According to r²SCAN, In1 Y1 Zr2 (Cmcm) has a minimum Zr–Zr interatomic distance of 3.08 Å, a nearest-neighbour Zr–In distance of 3.12 Å and a nearest-neighbour Y–In distance of 3.19 Å.
At the PBEsol with its own U and V level, Cu1 Mn1 O2 (C2/m) (based on the r²SCAN + U crystal structure) shows a local spin moment on Mn of 3.48 μB. As measured, it has an ordered moment of 3.03 μB (for Mn, roughly, at 4 K, by neutron diffraction, on a powder).
At the r²SCAN level, Ba2Ag4Zn3Ga (P-4m2) shows a ΔHf of -0.22 eV per atom.
At the r²SCAN level, Mo3 Nb2 W4 (P3̄m1) shows a shear modulus of 121 GPa, a tensile modulus of 316 GPa, a lateral contraction ratio ν of 0.30, a calculated density of 13.8 g/cm³, a bulk modulus under hydrostatic loading of 270 GPa and a universal anisotropy index A^U of 0.20.
At the r²SCAN level, Cs1 O6 Te2 (R3̄m) shows a shear modulus of 75 GPa and a tensile modulus of 186 GPa.
According to r²SCAN+U, KCr3O8 (C2/m) has a shear modulus of 21.7 GPa, a tensile modulus of 53.8 GPa, a lateral contraction ratio ν of 0.24, a calculated density of 3.02 g/cm³, a bulk modulus under hydrostatic loading of 27.6 GPa and a universal anisotropy index A^U of 1.6.
At the r²SCAN+U level, Ca2 Ni1 O6 Pt1 (P2₁/c) shows an elastic modulus c44 of 82.6 GPa, an elastic modulus c55 of 59.2 GPa, an elastic modulus c66 of 43.8 GPa, an elastic modulus c15 of 4.4 GPa, an elastic modulus c25 of 2.4 GPa and an elastic modulus c35 of -1.1 GPa.
According to r²SCAN+rVV10, Bi4 F2 O1 Sr8(101) surface (I4/mmm) (outermost layer Sr, subsurface Bi, Sr and F, from the bulk band edges) has a surface IP of 2.87 eV.
According to HSE, the (110) surface of YAu8Al2 (C2/m) (12.1 Å film) has a work function Φ of 4.70 eV.
According to SCAN, Bi2 Rb2 Sc2 Se1 (I4/mmm) has a theoretical bandgap energy of 0.00 eV.
At the r²SCAN+rVV10 shifted to the HSE06 gap level, Ag1 Br6 Cs2 Y1 (Fm3̄m) shows a threshold energy for direct absorption of 10 per micrometer of 5.17 eV, a direct contribution to the absorption coefficient at 589 nm of 0.00 per μm and an ideal solar cell efficiency for a 0.5 μm thick absorber with direct absorption only of 0.0 %.
According to HSE, nitrogen substituting for oxygen in olivine-type dicalcium germanate (on the 4c site with fractional coordinates (0.41, 0.25, 0.26)) has a (3+/2+) defect level above the top of the valence band of 0.74 eV, a (3+/2+) defect level below the bottom of the conduction band of 4.74 eV, a (2+/0) defect level above the top of the valence band of 1.49 eV, a (2+/0) defect level below the bottom of the conduction band of 3.99 eV, a (0/1-) defect level above the top of the valence band of 2.83 eV and a (0/1-) defect level below the bottom of the conduction band of 2.65 eV.
According to r²SCAN, La3Ni (Pnma) has a T_Curie of 9.6 K, a MFA critical temperature Tc of 12 K, a Curie-Weiss temperature θCW of 12 K and an energy span of the magnon dispersion of 75 meV.
At the r²SCAN+rVV10 level, Cd2 Cu1 In1 Se4 (I4̄2m) shows a Wulff-averaged surface energy of 0.53 J m⁻², a Wulff area fraction of the main facet family of 52 %, a flatness of the Wulff polyhedron of 1, a crystal elongation from the Wulff construction of 1.07, a sphericity of the Wulff shape of 0.93 and a 5 nm particle formation energy of -0.511 eV per atom.
At the r²SCAN level, La2 O1 Sc1 Zr1 (P4/mmm) shows a total magnetic moment per atom of 0.00 μ_B/atom.
At the r²SCANh level, Ga1 Li5 S4 (P3₁21) shows a theoretical smallest direct gap of 3.54 eV, a theoretical band gap in the presence of spin-orbit coupling of 3.54 eV, a calculated density of 2.30 g/cm³ and a decomposition energy ΔEd (compound minus competing phases) of 21 meV atom⁻¹.